Computed values

When VSnAs2 in P-1, no. 2 is calculated with r²SCAN+rVV10, the volume is 20.5 Å^3/atom.
We ran DFT-PBEsol on Hf4RuAg3 in P4/mmm and found that its volume is 18.3 Å^3/atom.
When CuSc2AsS2 in R3m, no. 160 is calculated with HSEsol, the volume is 18.5 Å^3/atom.
When BaTm2Se4 in Pnma, no. 62 is calculated with r²SCAN+rVV10, the volume is 27.7 Å^3/atom. When BaTm2Se4 (Pnma) is measured, the volume is 27.75 Å³/atom (110 K, diffraction).
When HfNbCu in P4/nmm, no. 129 is calculated with DFT (r2SCAN), the volume is 17.1 Å^3/atom.
When ZnBeTe2 in I-42d is calculated with DFT (r2SCAN), the volume is 25.5 Å^3/atom.
We ran DFT (r2SCAN) on K4AgCd3F12 in Im-3m and found that its volume is 16.8 Å^3/atom.
We ran DFT-PBEsol on Pb3Sn2SSe4 in R3m and found that its volume is 27.0 Å^3/atom.